HSE06 run on Al₂GeO₅ (Pmmn, No. 59) finished: calculated Eg = 5.39 eV
HSE06 run on ordered Ba₀.₅Ca₀.₅AuP (P3̄m1, No. 164) finished: calculated Eg = 0.00 eV
r2SCAN run on ZrPd₃Au₃ (P6₃/m, No. 176) finished: calculated Eg = 0.00 eV
r2SCAN run on Be₂C₃ (Pnnm, No. 58) finished: calculated Eg = 1.36 eV
HISS run on Hf₂GaSb₃ (P4̄m2, No. 115) finished: calculated Eg = 0.00 eV
r2SCAN+rVV10 run on Y₂Bi₂Ni₂ThO₄ (I4/mmm, No. 139) finished: calculated Eg = 0.00 eV
r2SCAN+rVV10 run on SnAs (R3m, No. 160) finished: calculated Eg = 0.00 eV
MS-B86bl run on Ca₃La₆BC₂Sn₃ (C2/m, No. 12) finished: calculated Eg = 0.00 eV
PBEsol run on PdTe₂ (Pa3̄, No. 205) finished: calculated Eg = 0.00 eV; vs lab value: PdTe2 (P-3m1): band gap = 0 eV (a metal, no gap)
HSE06 run on KIrS₂(112̄0) surface (P3̄m1, No. 164), 14.7 Å film finished: calculated Eg = 1.48 eV
HSE03+SOC run on ordered Sc₂Se₁.₅S₀.₅Te (C2, No. 5), +1% biaxial strain in the (010) plane finished: calculated Eg = 1.23 eV
GW (G0W0@r2SCAN) run on MoO₂Br₂ (Cc, No. 9) finished: calculated Eg = 2.81 eV
r2SCAN+U run on MoO2Te (P-1) finished: calculated Eg = 0.00 eV
optB88-vdW run on hexagonal Ge2Bi2Te5 (P-3m1) finished: calculated Eg = 0.70 eV
r2SCAN+rVV10 run on orthorhombic inverse perovskite Sr₃SiO(100) surface, 14.1 Å film finished: calculated Eg = 0.19 eV; vs lab value: Sr3SiO (Pnma): optical gap = 0.84 eV (from a Tauc plot for a direct gap, at room temperature, by diffuse reflectance, on a pressed powder)
HSE06 run on SrUNbO₆ (P3̄1c, No. 163) finished: calculated Eg = 3.37 eV
PBEsol run on Ba₂MgP₂ (Cmc2₁, No. 36) finished: calculated Eg = 0.86 eV
HSE06 run on zircon-type USiO₄ finished: calculated Eg = 3.15 eV
HSE06 run on InGaSeS2 (P-3m1) finished: calculated Eg = 1.96 eV
PBEsol run on SrCu2Zn (R-3m) finished: calculated Eg = 0.00 eV
r2SCAN+rVV10 run on ordered MoS₀.₅SeTe₀.₅ (P3m1, No. 156), on the lattice of Hf2SSe2Te finished: calculated Eg = 0.00 eV
GW (G0W0@PBE) run on ordered Na₀.₂₅Li₀.₇₅H (Pm3̄m, No. 221) finished: calculated Eg = 5.44 eV
HSE06 run on In₃Al₄P₇ (R3m, No. 160) finished: calculated Eg = 2.00 eV
r2SCAN run on Cd4OS3 (Pmn21) finished: calculated Eg = 1.14 eV